ZnCd3SeTe3 (space group Pmm2) / r2SCAN / ρ: 5.639 g/cm3 / average nearest-neighbour interatomic distance: 2.714 Å / lattice parameter a: 4.464 Å / b lattice parameter: 4.489 Å / lattice constant c: 12.70 Å / average nearest-neighbor distance at the 4-coordinate Zn site: 2.606 Å
O₁₂P₃SbTi (space group R3c, #161), recoil-free γ-ray resonance absorption by antimony-121 / r2SCAN / Sb IS vs. InSb: 10.56 mm/s / Sb quadrupole coupling constant: -0.34 mm/s / principal component of the electric field gradient at the antimony site: 0.78 ×10²¹ V/m² / Sb quadrupolar asymmetry parameter η_Q: 0.00
BiInTe₂ (space group R3m, #160), H interstitial (Hᵢ), in the growth that favours it most / r2SCAN+rVV10 with HSE06 band edges (remark: The perfect crystal gains by a distortion that a defect or a carrier set off in another calculation, so it is probably unstable at 0 K, and these numbers are for the undistorted form) / formation energy (charge +1, Fermi level at VBM): 1.62 eV / formation energy (charge 0, Fermi level at VBM): 0.96 eV / formation energy (charge -1, Fermi level at VBM): 0.96 eV
InP, Ni migration by the interstitial mechanism, zinc-blende, charge 0 / HSE06 / 3D migration barrier: 0.80 eV
Au₄GaHf (space group Cmmm, #65) / r2SCAN / density of states at the Fermi energy: 0.22 per eV per atom
SrCrF6 (space group R-3m) / LDA / density of states within about 0.2 eV of the Fermi energy: 0.881 states/eV per atom / spin polarisation in the vicinity of the Fermi level: 100 % / maximum spin magnetic moment on a single atom: 1.862 μ_B
Br₈RaSr₃ (space group I4/mmm, #139) / r2SCAN+rVV10 shifted to the HSE06 gap / long-wavelength refractive index: 1.79 / optical dielectric constant: 3.22 / index of refraction at 589 nm: 1.83 / static electronic birefringence: 0.000 / birefringence value (Δn) at λ = 589 nm: 0.000 / Abbe value: 36
Ag₄Li₃Zn₂ (space group P-3m1, #164) / r2SCAN / Ag–Zn nearest-neighbor distance: 2.70 Å / Li–Ag nearest-neighbor distance: 2.70 Å / Li–Li nearest-neighbor distance: 2.71 Å
V2O3F3 (space group P1) / r2SCAN+U / V–O nearest-neighbor distance: 1.60 Å / V–F nearest-neighbor distance: 1.85 Å
MgNb₂Pd₉ (space group P4/mmm, #123) / r2SCAN / colour parameter L*: 84 / color coordinate a*: -1 / color parameter b*: 4 / chroma C*: 4
Tl3CrSe4 (space group I-43m) / r2SCAN+rVV10 / shear modulus of elasticity: 9.0 GPa / Young's modulus E: 24.5 GPa / transverse contraction ratio: 0.36 / ρ: 7.24 g/cm3 / bulk modulus: 29.5 GPa / universal anisotropy factor A_U: 1.1
Tutton salt Tl₂Mg(SeO₄)₂·6H₂O / r2SCAN / RMS atomic displacement (O, a axis, 298 K): 0.182 Å / O rms displacement from equilibrium along b, ⟨u_b²⟩^(1/2), at 298 K: 0.175 Å / u_rms of O along c at 298 K: 0.177 Å
ScZr5Al6 (space group Immm) / r2SCAN / imaginary part of the dielectric constant due to interband transitions at 3 eV: 14 / imaginary part of the dielectric constant due to interband transitions at 5 eV: 9.8
AlGe₂O₇Sc (space group C2, #5) / r2SCAN / lowest zone-center optical phonon frequency (negative if imaginary): 46.84 1/cm / average high-frequency dielectric constant: 3.476 / isotropically averaged refractive index n(λ → ∞): 1.864
SnGe3Te4 (space group R3m) / r2SCAN+rVV10 / incompressibility: 34 GPa [expt.: SnGe3Te4 (alloy, R3m): bulk modulus = 34 GPa (resonant ultrasound spectroscopy at room temperature)]
Ac₃Ni₂O₉Sc (space group P-3m1, #164) / r2SCAN+U / (ρλ)_max (worst transport axis): 291 ×10⁻¹⁶ Ω m² / transport spin polarization P_t: 100 %
In₂P₄SiSn (space group Fmm2, #42), at 600 K / r2SCAN / size of cubic forces relative to harmonic forces in per cent for classical thermal motion: 26 / percent of heat-carrying phonon scattering due to four-phonon processes: 16 / wave-like tunneling share of κ_L in percent: 3
Au₂In₃IrY₃ (space group P-62m, #189) / r2SCAN / Ir–In nearest-neighbor distance: 2.77 Å / Au–In nearest-neighbor distance: 2.91 Å / Y–Ir nearest-neighbor distance: 3.04 Å
Al₄Co₈Nb₃W (space group Pm-3m, #221) / r2SCAN (remark: doubtful: it includes the strain energy of another functional's geometry) / heat of formation: -0.43 eV atom⁻¹
CuMo₅Nb₆ (space group Immm, #71) / r2SCAN / lattice parameter a: 4.517 Å / b lattice parameter: 6.425 Å / lattice constant c: 13.61 Å / ρ: 9.254 g/cm3 / average nearest-neighbour interatomic distance: 2.761 Å / min. internuclear distance: 2.749 Å
Ag₄MnS₈Y₃ (space group C2/m, #12) / r2SCAN / incompressibility: 60 GPa
AsIn₂Ni₃ (space group R-3m, #166) / HSE06 (remark: doubtful: it includes the strain energy of another functional's geometry) / heat of formation: -0.23 eV atom⁻¹
BiCl (space group C2/m, #12) / r2SCAN+rVV10 / VB1–VB2 splitting: 0.17 eV
Y4BiAs3 (space group P63/mmc) / r2SCAN+rVV10 / free-carrier plasma frequency: 2.42 eV / rms Fermi velocity ⟨v_F²⟩^(1/2): 5.38 ×10⁵ m/s / product of electrical resistivity ρ and carrier mean free path λ: 46.7 ×10⁻¹⁶ Ω m² / smallest intraband plasma frequency: 0.43 eV / largest principal value of ω_p: 2.95 eV / best-axis ρλ: 31.6 ×10⁻¹⁶ Ω m²